Calculated properties

According to HSE06, orthorhombic ScPTe (space group Pmm2, #25) has a calculated band gap of 0.00 eV. According to HSE06, monoclinic TlMnICl2 (space group P21/m, #11) has a calculated band gap of 4.12 eV. At the r2SCAN level, CaRuIrP2 (space group I-4m2) shows a calculated band gap of 0.00 eV. According to r2SCAN, monoclinic CuAu2F6 (space group C2/c, #15) has a calculated band gap of 1.02 eV. According to HSE06, triclinic CsVH2Br8 (space group P-1, #2) has a calculated band gap of 1.34 eV. According to r2SCAN+rVV10, tetragonal SnS2 (space group I4/mcm, #140) has a calculated band gap of 0.00 eV. When SnS2 (phase not stated) is measured, the band gap is 2.18 eV (bulk). According to HSE06, Cd3InAsS3 (space group P3m1) has a calculated band gap of 1.07 eV. At the HSE06 level, trigonal CsKSnF6 (space group P312, #149) shows a calculated band gap of 7.83 eV. According to HSE06, P2Te2SeS (space group P-1) has a calculated band gap of 0.89 eV. According to HSEsol, the (101) face of tetragonal W2Cr (space group I4/mmm, #139) (thickness t = 11.6 Å) has a calculated band gap of 0.00 eV. At the HSE06 level, monoclinic CsMgGaBr4 (space group P21/m, #11) shows a calculated band gap of 3.91 eV. According to HSE06, triclinic NaFeP2O8 (space group P-1, #2) has a calculated band gap of 3.99 eV. According to r2SCAN, tetragonal Mg5Ag4Bi (space group P4/mmm, #123) has a calculated band gap of 0.00 eV. According to r2SCAN, orthorhombic MnNi3Te2Se2 (space group Cmm2, #35) has a calculated band gap of 0.00 eV. At the r2SCAN level, monoclinic Na3Cr2US6 (space group C2/m, #12) shows a calculated band gap of 0.00 eV. According to r2SCAN, Ba3Ti2O7 (space group Fmm2) (at 7.5 GPa) has a calculated band gap of 2.37 eV. According to rVV10, tetragonal BaRh2Sb2 (space group I4/mmm, #139) has a calculated band gap of 0.00 eV. At the revPBE+D3 level, Gd3Ga5O12 (space group Ia-3d) shows a calculated band gap of 3.35 eV. Experimentally, it has a band gap of 5.66 eV (single crystal, spectroscopic ellipsometry and transmittance). According to rev-vdW-DF2, monoclinic PdGeTe4 (space group P2/m, #10) has a calculated band gap of 0.00 eV. According to r2SCAN, monoclinic TiTaC (space group C2/m, #12) has a calculated band gap of 0.00 eV. At the HSE06 level, cubic Ir2Au (space group Fd-3m, #227) (lattice parameters set to Ni2Au values) shows a calculated band gap of 0.00 eV. At the HSE06 level, orthorhombic HfTi2SiO8 (space group Cmm2, #35) shows a calculated band gap of 3.41 eV. According to r2SCAN, NbMn2 (space group P63/mmc) has a calculated band gap of 0.00 eV. According to HISS, orthorhombic Rh6NiAl5 (space group Cmmm, #65) has a calculated band gap of 0.00 eV. According to HSE06, triclinic LaAl2B28 (space group P1, #1) has a calculated band gap of 0.27 eV. At the LDA level, orthorhombic MgSb2 (space group Pna21, #33) shows a calculated band gap of 0.90 eV. According to LDA, monoclinic Hg2Ge2PAs3 (space group C2, #5) ((001) plane strained biaxially by +1%) has a calculated band gap of 0.00 eV. According to HSE06, monoclinic RaP3 (space group C2/m, #12) has a calculated band gap of 1.27 eV. According to HSEsol, cubic NiAlGe (space group F-43m, #216) has a calculated band gap of 0.00 eV. At the HSE06 level, tetragonal Si2H2S3 (space group P-421c, #114) shows a calculated band gap of 4.24 eV. At the HSE06 level, KLiPa2S5 (space group I4/mcm) shows a calculated band gap of 0.83 eV. According to r2SCAN+rVV10, Sr4SbAt5 (space group C2/m) has a calculated band gap of 1.92 eV.